## Sc2Ge3 (Immm)
r2SCAN meta-GGA results
shear modulus: 48.9 GPa
elastic modulus (E): 124 GPa
Poisson's ratio σ: 0.27
volumetric mass density: 5.41 g/cm^3
K: 87.1 GPa
universal anisotropy factor A_U: 0.46

## AuCaSrBa2 (P4/mmm)
GGA-PBEsol results
bulk modulus B_0: 19 GPa

## amorphous Hf51Sc31Zr18 oxynitride with 23% N
r2SCAN meta-GGA results
remark: a learned potential made the glass
ε_s: 22.306

## V3SrO7 (Pnma)
r²SCAN+U results
phonon free energy at 50 K: 73 meV per atom
phonon free energy at 100 K: 71 meV per atom
phonon free energy at 200 K: 62 meV per atom
phonon free energy at 298 K: 46 meV per atom
phonon free energy at 600 K: -39 meV per atom
phonon free energy at 1000 K: -205 meV per atom

## double perovskite strontium nickel tungstate (I4/m), uniaxially strained by -2% along [001]
GGA-PBEsol results
harmonic mean of the directional hole effective masses: 0.705 m_0
maximum atom-resolved spin moment: 1.564 μB
E_strained − E_unstrained: 3.064 meV per atom
tension-positive uniaxial stress: -4.050 GPa
measured: Sr2NiWO6 (I4/m): ordered moment = 1.9 μB (for Ni, give or take 0.2, at 1.5 K, by neutron diffraction, on a powder)

## AuSrBaP (F-43m), conduction electrons
r²SCAN + SOC results
remark: The undoped crystal's own electrons and holes change the coefficient by 10 μV/K or more up to 10¹⁹ per cm³ at 900 K, and the second set's often at heavier doping and lower temperature too. Those values hang on the gap, and on giving electrons and holes the same relaxation time. r2SCAN usually makes a gap too narrow. HSE06 gives these bands a gap of 0.91 eV
S (600 K, doping 1e+18 cm⁻³): -574 μV/K
S (600 K, doping 1e+19 cm⁻³): -378 μV/K
S (600 K, doping 1e+20 cm⁻³): -192 μV/K
S (600 K, doping 1e+21 cm⁻³): -68 μV/K

## Ca2O2Cl3 (C2/m)
r²SCAN shifted to the HSE06 gap results
long-wavelength index of refraction: 1.64
electronic dielectric constant: 2.69
n at 589 nm: 1.66
double refraction at long wavelengths: 0.098
birefringence (λ = 589 nm): 0.104
Abbe's number: 48

## C8H17NO2 (P21)
r²SCAN+rVV10 results
ΔE_hull: 71 meV per atom
E_coh: 4.32 eV/atom
volumetric mass density: 1.27 g/cm^3

## Zn3Pt4MgLa2 (P-4m2)
r2SCAN meta-GGA results
Mg quadrupolar coupling magnitude: 0.606 MHz
maximum magnesium nuclear quadrupole resonance (NQR) frequency: 0.182 MHz

## Ca3LiP2H (Pnma)
r2SCAN meta-GGA results
electric field gradient (EFG) V_zz at lithium nuclei: 0.22 ×10²¹ V/m²
(V_xx − V_yy)/V_zz at the Li site: 0.17
Li quadrupolar coupling magnitude: 0.208 MHz
maximum lithium nuclear quadrupole resonance (NQR) frequency: 0.105 MHz
electric field gradient (EFG) V_zz at hydrogen nuclei: 0.048 ×10²¹ V/m²
(V_xx − V_yy)/V_zz at the H site: 0.75

## Zr2PdNi3Al2 (P3m1), neutral Ni-on-Al antisite (next to 6 Ni), 32-atom cell
optB88-vdW results
DOS within ~0.4 eV of E_F: 0.652 states/eV per atom

## SnVTa (I4mm)
r2SCAN meta-GGA results
electronic DOS at the Fermi energy: 0.39 per eV per atom

## La6MgTe8 (Fm-3m)
r²SCAN+rVV10 results
C11: 129 GPa
C12: 13.9 GPa
C44: 13.4 GPa

## NbRhCoZn (I-4m2), at 20 GPa
HSE06 hybrid DFT results
lowest zone-centre optic mode frequency (negative when imaginary): 192.1 cm-1

## Zr3HfAs2P2 (P3m1)
r2SCAN meta-GGA results
electronic DOS at the Fermi energy: 0.26 per eV per atom

## F (I4/m), at 2 GPa
rVV10 results
lowest zone-centre optic mode frequency (negative when imaginary): -88.63 cm-1

## Al3MoY2 (R-3m)
r2SCAN meta-GGA results
nearest-neighbour Mo–Al distance: 2.76 Å
nearest-neighbour Y–Al distance: 3.18 Å

## BaIr2B2 (I4/mmm)
r2SCAN meta-GGA results
λ: 0.30
share of the total EPC constant due to the three lowest-frequency phonon branches: 21 %
superconducting transition temperature: 0.00 K
T_c^aniso: 0.12 K
γ (with electron-phonon mass enhancement): 3.4 mJ/(K² mol of formula units)
sum of the spin-up and spin-down DOS at the Fermi energy: 0.22 per eV per atom

## La7Ta3W4O30 (P-1)
r2SCAN meta-GGA results
W 5d orbital occupancy per atom: 3.0
mean energy of the filled tungsten 5d states measured from the valence band edge: -4.20 eV
O 2p orbital occupancy per atom: 4.8
mean energy of the filled oxygen 2p states measured from the valence band edge: -2.08 eV

## Ni3Y2Si5 (Ibam)
r2SCAN meta-GGA results
4d-projected local density of states at the Fermi level per eV per yttrium atom: 0.28
3d-projected local density of states at the Fermi level per eV per nickel atom: 0.26
3p-projected local density of states at the Fermi level per eV per silicon atom: 0.17

## SnGa2Se4 (Cccm)
r²SCAN + SOC results
undoped electrical conductivity over relaxation time at 900 K: 0.00048 ×10¹⁸ per Ω m s

## P-3m1 BaMg2P2(0001) on P-421m BaSe3(100), fit 2
r²SCAN+rVV10 results
ideal work of separation: 1.08 J/m2
d_min (film–substrate): 2.32 Å
dipole potential step across the interface: -1.17 eV

## Pd2Ir3Mn3 (P4mm)
r2SCAN meta-GGA results
formation energy with respect to competing phases: 51 meV per atom
N(E_F): 0.63 per eV per atom

## ZnHgS2 (I-42d)
r2SCAN meta-GGA results
frequency of the most intense IR-active phonon: 226 cm-1
I_IR of the strongest band: 711 km/mol
total infrared intensity: 1318 km/mol
highest LO frequency of the IR-active modes: 330 cm-1

## ScAgSe2 (P3m1)
DD-r²SCANH results
theoretical E_gap: 2.1 eV

## In3Au5Ba2 (Ibam)
r2SCAN meta-GGA results
nearest-neighbour Au–In distance: 2.74 Å
nearest-neighbour Ba–Au distance: 3.40 Å

## MgNi2Ga2 (P4/mbm)
r2SCAN meta-GGA results
400–700 nm absorption cross section per volume of a sphere in water in the small-particle limit: 18 μm²/μm³
700–1350 nm absorption cross section per volume of a sphere in water in the small-particle limit: 5.6 μm²/μm³

## fluorite-type niobium dihydride (Fm-3m)
r2SCAN meta-GGA results
bulk modulus B_0: 187 GPa

## hafnium(IV) sulfide (HfS2) (P2_1/m), absolute temperature 300 K
r2SCAN meta-GGA results
cubic-to-harmonic force ratio in percent at classical thermal displacements: 15
percent of heat-carrying phonon scattering due to four-phonon processes: 6
percentage of lattice thermal conductivity from wave-like tunnelling: 1

## Co2CsO4 (I-4)
r²SCAN+U results
remark: the magnetic order is undecided
largest local moment: 2.86 μB
saturation magnetisation μ_0M_s: 0.09 T
E(lowest non-FM order) − E(FM): -466 meV per magnetic atom

## silver bismuth tungstate (AgBiW2O8) (C2/m), migration of the silver interstitial, ion charge: 1, path: the easiest
HSE06 on a learned potential's paths results
barrier height for migration: 1.62 eV

## Ru2CaB2 (I4/mmm)
r2SCAN meta-GGA results
R(450 nm): 37 %
R(550 nm): 37 %
R(633 nm): 39 %
R(650 nm): 40 %